{"formula": "ZnS3", "sg": "Fdd2, No. 43", "xc": "r2SCAN meta-GGA", "volume [Å³/atom]": 20.9}
{"formula": "H2Si2O3", "sg": "P321, No. 150", "xc": "DFT (PBE)", "formation enthalpy [eV atom⁻¹]": -1.77}
{"formula": "B1 RbBr", "xc": "DFT (PBEsol)", "volume [Å³/atom]": 40.0, "observed": "volume 40.65 Å³/atom (diffraction)"}
{"formula": "α-SrCN2", "xc": "r2SCAN+rVV10", "volume [Å³/atom]": 16.4, "observed": "SrCN2 (R-3m): volume 17.12 Å³/atom (293 K, diffraction)"}
{"formula": "ScPtSi", "sg": "Pnma, No. 62", "xc": "DFT (PBE)", "formation enthalpy [eV atom⁻¹]": -1.19}
{"formula": "Ta2PdSe6", "sg": "C2/m", "case": "sheet, 1 layer", "xc": "DFT (PBE)", "remark": "doubtful: it includes the strain energy of another functional's geometry", "cleavage energy Ecl [J/m^2]": -0.09}
{"formula": "K2PbSnO3", "sg": "P21, No. 4", "xc": "r2SCAN, at 0 K, by one route", "Psp [μC cm⁻²]": 4.5}
{"formula": "otavite (CdCO3)", "sg": "R-3c", "xc": "HSE06, on the structure from r2SCAN, of the electrons alone, at long wavelengths", "HSE06 refractive index": 1.728, "birefringence Δn calculated with HSE06": 0.203, "observed": "refractive index 1.828 (calcite type, at 589 nm, in the basal plane)"}